Simulation summary

AgYSe2(001) surface (P212121), terminated by Se over YAg, Se and Se, from the bulk band edges | HSE06 | conduction band minimum below the vacuum level 4.21 eV
4H-SiC channel with an a-In0.6Nb0.4O1.9 dielectric | r2SCAN with hybrid band edges (remark: a learned potential made the glass; this method failed a lab check: barrier for electrons) | CBO (In0.6Nb0.4O1.9 relative to 4H-SiC) -1.008 eV
In2BaTe4 (P4/nbm), for T = 600 K | r2SCAN+rVV10 | frequency ω at which the normalized cumulative κL of 100 nm grains reaches 50% 30 1/cm | frequency ω at which the normalized cumulative κL of 100 nm grains reaches 90% 86 1/cm
Cu3Pd (I4/mmm) | r2SCAN | interband contribution to ε2 at 3 eV 9.3 | interband contribution to ε2 at 5 eV 4.7
Na3ScSi2O7 (Pnma) | r2SCAN + SOC | magnitude of the valence-band spin splitting 0.00 meV | valence-band spin-splitting coefficient α 0.00 eV Å | conduction-band spin splitting 0.00 meV | spin-splitting coefficient αCB 0.00 eV Å
TiRuRhAl (F-43m) | HSE06 | ion-clamped dielectric constant 33.9 | index of refraction (n) 5.82 | double refraction 0.000 | below-gap reflectance 0.500 | electronic polarizability volume 12.1 Å³ per formula unit
Ba3WO6 (tribarium tungstate) (Fm-3m) | r2SCAN | average Bader volume of Ba 24.4 Å³ | average Bader volume of W 8.4 Å³ | average Bader volume of O 15.3 Å³
Mg2SnO4 (magnesium orthostannate) (R3m), non-spin-polarized | r2SCAN | volume per atom 11.3 Å3/atom
Zn6PdNi5 (Cmmm) | r2SCAN | volume per atom 12.0 Å3/atom
GeBSe4 (I41/a) | r2SCAN+rVV10 | electric field gradient (EFG) Vzz at germanium nuclei 0.98 ×10²¹ V/m² | ηQ(Ge) 0.00 | magnitude of e²qQ/h at the Ge site 4.66 MHz | max. NQR freq. (Ge) 0.777 MHz | electric field gradient (EFG) Vzz at boron nuclei -0.03 ×10²¹ V/m² | electric field gradient (EFG) Vzz at selenium nuclei 25.6 ×10²¹ V/m²
NbEuCeSrO6 (P-1) | r2SCAN+U | per-atom electron population of the occupied Eu(4f) states 6.8 | occupied Eu 4f band centre relative to the VBM -0.13 eV | per-atom electron population of the occupied Nb(4d) states 2.5 | occupied Nb 4d band centre relative to the VBM -6.56 eV | per-atom electron population of the occupied O(2p) states 4.9 | occupied O 2p band centre relative to the VBM -5.05 eV
HfxZr1−xSe2 (x = 0.741) (P-3m1), random-alloy phase | HSE06 | computed Eg (with SOC) 0.93 eV | computed minimum direct band gap over the sampled k-points 2.10 eV | computed band gap bowing parameter 0.09 eV
SnTe (tin telluride) (Pm-3m), under 8 GPa pressure | r2SCAN | cell parameter a 3.711 Å | ρ_calc 8.000 g cm⁻³ | mean NN distance 3.214 Å | shortest Te–neighbor distance in the first coordination shell 3.214 Å | longest Te bond length in the first coordination shell 3.214 Å | relative volume change -12.67 %; vs measured: SnTe (Fm-3m) at ambient pressure: density 6.48 g/cm³
Na2TbWO8P (Ibca) | HSE06 (remark: 4f levels left out) | computed Eg 6.45 eV
monoclinic wolframite-type copper tungstate(010) surface, 16.6 Å thick | HSE06 (remark: not the ground state) | conduction band minimum below the vacuum level 6.34 eV
ErNbO4 (C2/c), holes | r2SCAN + SOC | S at carrier concentration 1e+18 cm⁻³ and T = 900 K 810 uV/K | S at carrier concentration 1e+19 cm⁻³ and T = 900 K 612 uV/K | S at carrier concentration 1e+20 cm⁻³ and T = 900 K 414 uV/K | S at carrier concentration 1e+21 cm⁻³ and T = 900 K 226 uV/K
Zn2Ru2Y4BC (P4/mmm), superlattice period 1 + 1 | r2SCAN | ρ_calc 6.044 g cm⁻³ | mean NN distance 2.402 Å | cell parameter a 7.087 Å | length of lattice vector c 3.891 Å | mean separation ⟨d⟩ between carbon and its 2 closest neighbors 1.945 Å | mean separation ⟨d⟩ between boron and its 2 closest neighbors 1.945 Å
BiRhSb (P21/c) | r2SCAN+rVV10 | computed Eg 0.00 eV
Zn9Ni2Ca (I41/amd) | r2SCAN | volume per atom 14.8 Å3/atom
Ag2MoO4 (Fd-3m) | r2SCAN, harmonic | lowest Γ-point optical phonon frequency (r2SCAN, negative if imaginary) 58 1/cm | r2SCAN frequency of the highest-lying Γ phonon before the LO-TO correction 866 1/cm | r2SCAN frequency of the softest cell-doubling mode (imaginary shown as negative) 19 1/cm | r²SCAN minimum phonon frequency (negative if imaginary, otherwise set to 0) 0 1/cm | ω_max (r2SCAN) 866 1/cm | mode-averaged phonon frequency ω_avg from the r2SCAN meta-GGA 282 1/cm; vs measured: highest zone-centre phonon 873 cm⁻¹ (powder, micro-Raman)
CdAt3 (C2), neutral astatine vacancy (V_At) (site 1 of 4), supercell size: 32 atoms | PBEsol | net spin magnetic moment per cell 1 μ_B | largest atomic spin magnetic moment 0.135 μ_B
Ni4MnCe (F-43m) | r2SCAN | ωp 1.92 eV | rms electron group velocity at EF 2.21 ×10⁵ m/s | ρλ 32.7 ×10⁻¹⁶ Ω m² | spin polarization of the current 17 %
Y3In2Al (P4/mmm) | r2SCAN | 4d-projected local density of states at the Fermi level per eV per yttrium atom 0.57 | 5s-projected local density of states at the Fermi level per eV per indium atom 0.052 | 5p-projected local density of states at the Fermi level per eV per indium atom 0.16 | 3p-projected local density of states at the Fermi level per eV per aluminum atom 0.18
AuCs2PO4 (C2/m) | r2SCAN | formation energy per atom -1.97 eV atom⁻¹